{"compound": "Sr3Al3Ge2SbO14", "space_group": "P321, no. 150", "method": "r2SCAN meta-GGA", "remark": "signs depend on the cell's orientation", "piezoelectric stress coefficient (e11) [C/m²]": -0.41, "piezoelectric stress coefficient (e14) [C/m²]": 0.02}
{"compound": "Y5SbBi4", "space_group": "I4/m, no. 87", "method": "MACE-MPA-0 (machine-learned potential)", "lowest optical phonon at the zone centre (negative if imaginary) [cm⁻¹]": 49.65}
{"compound": "Mg4GeSi", "space_group": "P4/mmm, no. 123", "system": "free carriers (electrons)", "method": "HSE06+SOC", "highest power factor over relaxation time (300 K) [×10¹⁰ W/(m K² s)]": 8.7, "highest power factor over relaxation time (600 K) [×10¹⁰ W/(m K² s)]": 35, "highest power factor over relaxation time (900 K) [×10¹⁰ W/(m K² s)]": 75}
{"compound": "LuTaO4", "space_group": "I41/a, no. 88", "method": "r2SCAN meta-GGA", "volume [Å³ per atom]": 11.9, "experimental value": "LuTaO4 (P2/c): volume = 11.92 Å³/atom (diffraction)"}